First-principles data

Sc$_{4}$AlN$_{5}$ (scandium aluminum nitride) [I4/m, #87]
functional: r²SCAN
mean atomic volume: 11 Å^3/atom

Sr$_{4}$GeTe$_{5}$ [I4, #79]
functional: r²SCAN+rVV10
mean atomic volume: 36 Å^3/atom

NdCuSb$_{2}$ (neodymium copper antimonide) [P4/nmm, #129]
functional: r²SCAN
mean atomic volume: 24 Å^3/atom
measured: volume 23.15 Å³/atom (diffraction)

CuNi2Se4 [Cmmm]
functional: r²SCAN
mean atomic volume: 18 Å^3/atom